Simulation summary

Q: What does r2SCAN+rVV10 with independent particles and G0W0's gap, at long wavelengths give for rock-salt NaI (on the r2SCAN+rVV10 structure)?
A: The n is 1.75 and the optical birefringence is 0.000.
In the lab, NaI (Fm-3m) shows a refractive index of 1.774 (powder, at 589 nm, grain immersion in white light).

Q: What does HSE06, on the structure from r2SCAN+U, of the electrons alone, at long wavelengths give for NiTeO4 (#13)?
A: The n is 2.074 and the optical birefringence is 0.129.